Computed values

According to r2SCAN, the Li2SiN4S(110) surface [I-4] has a surface energy σ of 1.93 J/m². At the r2SCAN+rVV10 level, amorphous tin zinc oxide (Sn0.6Zn0.4O1.6) (remark: a learned potential made the glass) shows an average Born dynamical charge of oxygen of -2.08 e, an average Born dynamical charge of tin of 4.06 e and an average Born dynamical charge of zinc of 2.22 e. At the rVV10 level, VS2 [R-3m] (fixed TaS2 cell) (remark: without LO-TO splitting) shows an ω_max(Γ) of 331 cm-1. Measurements on unstrained VS2 (P-3m1) find a highest zone-centre phonon of 390 cm⁻¹ (powder, 5 K, far-infrared absorption in a CsI pellet). According to r2SCAN+rVV10, the cubic Nb3Al2C(110)/cubic Ca3SnO(110) interface (remark: this method failed a lab check: work of separation) has a work of separation of 1.68 J/m². According to r2SCAN+rVV10 with HSE06 band edges, BiTeI [P21/m] has an n-type doping limit below the CBM of 0.37 eV. At the r2SCAN level, the (110) surface of Cr2ZrTaO8 [Cmmm] (ending in 2 O over ZrTa) shows a workfunction of 6.28 eV. At the r2SCAN level, Bi5La3O12 [I-43m] shows a formation energy relative to the convex hull of 0.0 meV atom⁻¹, an atomisation energy per atom of 5.12 eV per atom, a crystal density of 7.50 g cm⁻³ and a ΔE_f with SOC of -2.154 eV per atom. At the r2SCAN+rVV10 with HSE06 band edges level, a vanadium-for-In substitution in In4CdP4Se [R3m] (Wyckoff position 3a at (0, 0, 0.8), chemical potentials most favourable to the defect) shows a formation energy with the Fermi level at midgap of 1.53 eV. At the r2SCAN level, KPrS2O8 [P-1] shows an ε_inf of 2.75, an ionic part of the relative permittivity of 5.41, a real part of the refractive index of 1.66, an optical birefringence of 0.081, a sub-gap reflectivity R of 0.061 and an electronic polarizability volume of 14.1 Å³ per formula unit. According to r2SCAN, ThKF5 [C2/c] has a mean K Bader volume of 19.6 Å3, a mean Th Bader volume of 16.7 Å3 and a mean F Bader volume of 15.7 Å3. According to HSE06, ZrYF6 [Fm-3m] (uniaxial [110] strain of +1.5%) has a minimum optical phonon frequency ω_min at the Γ point (imaginary modes negative) of 32.03 cm-1. According to r2SCAN, V2PaCaO8 [I-4m2] has a number of electrons in occupied 2p states per O atom of 4.8 and a barycentre of the filled part of the O 2p band referenced to the Fermi energy of -5.12 eV.